Simulation summary

Compound  Space group  Case  Functional  Remark  Result  lab value
TiNI  P4/nmm  -  r2SCAN+rVV10  -  mean atomic volume 23 Å^3/atom  TiNI (Pmmn): volume = 20.68 Å³/atom (diffraction)
NdTl  Pm-3m  -  r²SCAN  -  imaginary part of the dielectric constant due to interband transitions at 0.5 eV 23; imaginary part of the dielectric constant due to interband transitions at 0.75 eV 36; imaginary part of the dielectric constant due to interband transitions at 1 eV 48; imaginary part of the dielectric constant due to interband transitions at 1.25 eV 46; imaginary part of the dielectric constant due to interband transitions at 1.5 eV 35; imaginary part of the dielectric constant due to interband transitions at 2 eV 25  -
Li5ReO6  C2/m  Zn_{Li} defect, on the 4g position, fractional coordinates 0, 0.32, 0  r2SCAN with HSE06 band edges  further charges may be stable  zero-phonon line (ZPL) for hole capture at q = 0 2.66 eV; dFC (hole capture, initial charge state 0) 0.85 eV; ⟨ħω⟩ (h⁺ capture, initial q = 0) 80 meV; Huang–Rhys factor S (lower bound, hole capture, q = 0) 10.6; vertical emission energy for radiative hole capture by the 0 state 1.81 eV  -
Ag2CdZn3Ga2S8  P1  electrons  r2SCAN with spin–orbit coupling  -  thermoelectric power (TEP) at 600 K with doping of 1e+18 per cubic centimetre -372 μV/K; thermoelectric power (TEP) at 600 K with doping of 1e+19 per cubic centimetre -186 μV/K; thermoelectric power (TEP) at 600 K with doping of 1e+20 per cubic centimetre -59 μV/K  -
Zr2Zn3Al  P63/mmc  -  r²SCAN  -  magnetic moment per atom 0.0 Bohr magnetons per atom  -
SrLaAg2Ge2  P-3m1  -  r²SCAN  -  square root of the mean-square Fermi velocity 0.42 ×10⁶ m/s; Allen–Dynes logarithmically averaged phonon energy 10 meV; Allen–Dynes root-mean-square phonon frequency ω2 13 meV; electron-phonon coupling constant λ times mean square phonon energy 63 meV²; λ-weighted median phonon energy 10 meV; maximum phonon energy 26 meV  -
cubic MnZrF6  -  -1% isotropic strain within the (001) plane  optB88-vdW+SOC  -  calculated band-gap energy 2.3 eV  -
cubic Nb (100)/cubic GeTe (100) contact  -  -  r2SCAN+rVV10 with HSE06 band edges  this method failed a lab check: a barrier's change between two metals on one substrate  ΦBn 0.43 eV; ΦBp -0.15 eV  -
GaAlNSb  Pmc21  -  WC  -  density of states within about 0.2 eV of the Fermi energy 0.210 states/eV per atom  -
Tc2MnB(0 1 0)  Cmcm  -  r²SCAN  -  work function 5.0 eV  -
Sc6CoRu  I4/mmm  -  r²SCAN  -  K0 74 GPa  -
wurtzite BeTe  -  -  r2SCAN+rVV10  -  E_form -0.5 eV/atom  -
BaCaAuBi  F-43m  -  r²SCAN  without LO-TO splitting  highest-frequency Γ mode without LO–TO splitting 126 cm^-1  -
V3SI3Br4  Cm  -  HSE  -  largest sphere-integrated V moment magnitude 1.86 μB  -
CdGeAsP  I212121  -  HSE06 with spin–orbit coupling  -  σa/τ (undoped, 600 K) 7.2e-05 ×10¹⁸ per Ω m s; σa/τ (undoped, 900 K) 0.0048 ×10¹⁸ per Ω m s; intrinsic b-axis conductivity per unit relaxation time (σb/τ) at T = 600 K 6.6e-05 ×10¹⁸ per Ω m s; intrinsic b-axis conductivity per unit relaxation time (σb/τ) at T = 900 K 0.0045 ×10¹⁸ per Ω m s; σcc/τ at zero doping and T = 600 K 8e-05 ×10¹⁸ per Ω m s; σcc/τ at zero doping and T = 900 K 0.0053 ×10¹⁸ per Ω m s  -
ZrTiPd6  P4/mmm  -  r²SCAN  -  mean atomic volume 15 Å^3/atom  -